Simulation summary

## LiBeAs [P4/nmm]
GW (G₀W₀@r2SCAN) results
calculated electronic band gap: 2.07 eV

## tetragonal Ti2RuNiP2 [I-42d, no. 122]
HSE12s results
calculated electronic band gap: 0.84 eV

## tetragonal Ga2SiTe [I-42d, no. 122]
HSE06 hybrid DFT results
calculated electronic band gap: 1.42 eV

## orthorhombic MgZn2S3 [Cmc21, no. 36]
HSE06+D3 results
calculated electronic band gap: 3.97 eV

## orthorhombic Rb2Cu2HfS4 [C222, no. 21], under uniaxial strain of +3% in the [001] direction
r2SCAN-L results
calculated electronic band gap: 2.36 eV

## monoclinic AgAl5Se8 [C2, no. 5]
HSE06 hybrid DFT results
calculated electronic band gap: 2.19 eV

## orthorhombic Co2Ni3As2 [Ibam, no. 72]
HSE06 hybrid DFT results
calculated electronic band gap: 0.00 eV

## langasite-type STGS
HSE06 hybrid DFT results
calculated electronic band gap: 5.82 eV

## ZnSc2Hf [P4/mmm]
HSE06 hybrid DFT results
calculated electronic band gap: 0.00 eV

## triclinic Sr4Pt4InGaSn6 [P1, no. 1]
DFT (PBEsol) results
calculated electronic band gap: 0.00 eV

## ZrPdAs2 [P4/nmm]
HSE06 hybrid DFT results
calculated electronic band gap: 0.00 eV

## cotunnite-type strontium hydride
r2SCAN meta-GGA results
calculated electronic band gap: 3.65 eV

## tetragonal RuSi (ruthenium monosilicide) [P4/nmm, no. 129], fixed PtSi cell
PBEsol+DMFT results
calculated electronic band gap: 0.00 eV
lab value: unstrained RuSi (P213): band gap 0.31 eV (activated resistivity)

## Ba4Mo2TcO12 [R-3m]
r2SCAN+U results
calculated electronic band gap: 1.02 eV

## rhombohedral LiLu2NbO6 [R3, no. 146]
HSE06 hybrid DFT results
calculated electronic band gap: 5.65 eV

## Rh4As4Te3Se [R3]
B3PW91 results
calculated electronic band gap: 1.32 eV

## tetragonal BaCa2La [P4/mmm, no. 123]
HSE06 hybrid DFT results
calculated electronic band gap: 0.00 eV

## orthorhombic KNbS3 [Amm2, no. 38]
HSE06 hybrid DFT results
calculated electronic band gap: 0.46 eV

## ScAl5N6 [P-4m2], +0.8% biaxial strain in the (110) plane
BLYP results
calculated electronic band gap: 2.83 eV

## Mn3Al [Pm-3m]
r2SCAN meta-GGA results
calculated electronic band gap: 0.00 eV

## Ra3As2S8 [P-3m1]
HSE06 hybrid DFT results
calculated electronic band gap: 2.33 eV

## trigonal BaZnO2 (barium zincate) [P3121, no. 152]
HSE06 hybrid DFT results
calculated electronic band gap: 3.98 eV

## orthorhombic VPd [Pmma, no. 51]
DFT (PBEsol) results
calculated electronic band gap: 0.00 eV

## rhombohedral CdZn3O4 [R-3m, no. 166], fixed MgZn3O4 cell
HLE16 results
calculated electronic band gap: 2.19 eV
lab value: CdZn3O4 (alloy, P63mc): band gap 2.46 eV (film, near-band-edge luminescence)